- KCuSbI6 (C2): r²SCAN+U+rVV10 principal component of the electric field gradient at the potassium site -0.95 ×10²¹ V/m², K quadrupolar asymmetry parameter ηQ 0.21, size of the K NMR quadrupolar coupling CQ 1.38 MHz, highest ν_NQR(K) 0.696 MHz, principal component of the electric field gradient at the copper site -2.15 ×10²¹ V/m², Cu quadrupolar asymmetry parameter ηQ 0.93
- Ba3Zn2In (P4/mmm): DFT (r2SCAN) absorptive part of the interband relative permittivity at 0.5 eV 46, absorptive part of the interband relative permittivity at 0.75 eV 36, absorptive part of the interband relative permittivity at 1 eV 27, absorptive part of the interband relative permittivity at 1.25 eV 18, absorptive part of the interband relative permittivity at 1.5 eV 13, absorptive part of the interband relative permittivity at 2 eV 13
- Ac6OsO12 (R-3): DFT (r2SCAN) ρ_calc 8.66 g/cm³, energy above the lowest-energy combination of other phases 9 meV per atom, E_coh per atom 6.45 eV per atom
- LiLuO2 (I41/amd), +1.5% biaxial strain in the (110) plane: PET-OMat-S (machine-learned potential) average volume per atom 12.2 Å^3/atom
- film of Ti2AlN(0001) on InAs(111)A: r²SCAN+rVV10 (remark: this method failed a lab check: work of separation) work of separation 3.44 J/m²
- SnGe3Te4 (R3m): r²SCAN+rVV10 bandgap pressure coefficient αP -94.5 meV/GPa, calculated ∂Eg/∂(ln V) 3.00 eV, calculated volume deformation potential of the minimum direct band gap 3.00 eV, bulk modulus 31.8 GPa [measured: SnGe3Te4 (alloy, R3m): bulk modulus = 34 GPa (resonant ultrasound spectroscopy at room temperature)]
- CaMnRhP2 (I-4m2), (100) slab, slab thickness = 5.9 Å: DFT (r2SCAN) density of states within about 0.2 eV of the Fermi energy 0.513 states/eV per atom, degree of spin polarisation around EF 4.41 %, largest local spin magnetic moment μ_spin 3.382 μB
- Ti9Ni2Ru18B8 (P4/mbm): DFT (r2SCAN) calculated Eg 0.00 eV